Sr3Fe2F2O5 (I4/mmm, Z = 2, powder XRD) | experimental | conventional cell volume 326.6 Å³, or 13.61 Å³ per atom
BaTl4 (C2/m, 20 atoms per cell, 293 K, diffraction) | experimental | conventional cell volume 619.6 Å³, or 30.98 Å³ per atom
CaC6O7N2H18 (C2/c, 136 atoms per cell, 213 K, diffraction) | experimental | conventional cell volume 1187 Å³, or 8.73 Å³ per atom
NdNiSn (Pnma, 12 atoms per cell, X-ray powder diffraction) | experimental | conventional cell volume 258.2 Å³, or 21.52 Å³ per atom
Cs2GeF6 (K2PtCl6 type (J1_1), Fm-3m, 36 atoms per cell) | experimental | conventional cell volume 731.4 Å³, or 20.32 Å³ per atom
Ge2Bi2Te5 (trigonal, P-3m1, 9 atoms per cell) | experimental | conventional cell volume 276 Å³, or 30.67 Å³ per atom
HfGeSe (P4/nmm, 6 atoms per cell) | experimental | conventional cell volume 111.7 Å³, or 18.61 Å³ per atom
SnP (GeP type, tetragonal, I4mm, 4 atoms per cell, high-pressure phase quenched to ambient, powder X-ray diffraction) | experimental | conventional cell volume 87.52 Å³, or 21.88 Å³ per atom
Cu3Ti2 (tetragonal, P4/nmm, Z = 2) | experimental | conventional cell volume 136.7 Å³, or 13.67 Å³ per atom
Zr2Rh (CuAl2 type, I4/mcm, Z = 4) | experimental | conventional cell volume 236.4 Å³, or 19.70 Å³ per atom
Sb2Pd5 (P63cm, Z = 6, diffraction) | experimental | conventional cell volume 694.5 Å³, or 16.54 Å³ per atom
SiO2 (quartz, P3121, Z = 3) | experimental | conventional cell volume 112.3 Å³, or 12.48 Å³ per atom
Zr6Ni16Si7 (G phase, Mg6Mn23 type, Fm-3m, Z = 4) | experimental | conventional cell volume 1509 Å³, or 13.01 Å³ per atom
EuZnBi2 (tetragonal layered AMnBi2 type, I4/mmm, 16 atoms per cell, 300 K, powder x-ray diffraction) | experimental | conventional cell volume 455.2 Å³, or 28.45 Å³ per atom
NaReO4 (H0_4 type, I41/a, 24 atoms per cell) | experimental | conventional cell volume 338.5 Å³, or 14.11 Å³ per atom
Ce2IrIn8 (P4/mmm, Z = 1, powder X-ray diffraction of In-flux-grown crystals) | experimental | conventional cell volume 269.6 Å³, or 24.51 Å³ per atom
NaIn (NaTl type, Fd-3m, 16 atoms per cell) | experimental | conventional cell volume 389 Å³, or 24.31 Å³ per atom
Ti5Ge3 (P63/mcm, Z = 2, polycrystal, powder XRD) | experimental | conventional cell volume 258.2 Å³, or 16.14 Å³ per atom
Eu2Ir2O7 (cubic pyrochlore, Fd-3m, Z = 8, single crystal, 100 K, single-crystal synchrotron X-ray diffraction) | experimental | conventional cell volume 1085 Å³, or 12.32 Å³ per atom
CuBr (F-43m, 8 atoms per cell, experimental value quoted from Hull and Keen) | experimental | conventional cell volume 184.7 Å³, or 23.09 Å³ per atom
Cd2Sb2O7 (cubic, romeite type, Fd-3m, 88 atoms per cell) | experimental | conventional cell volume 1055 Å³, or 11.99 Å³ per atom
YbSn3 (Pm-3m, Z = 1, diffraction) | experimental | conventional cell volume 114.9 Å³, or 28.72 Å³ per atom
MgCr2O4 (spinel, Fd-3m, Z = 8) | experimental | conventional cell volume 577.8 Å³, or 10.32 Å³ per atom
La21Mn8Sb7C12 (Fm-3m, 192 atoms per cell, 295 K, diffraction) | experimental | conventional cell volume 4478 Å³, or 23.32 Å³ per atom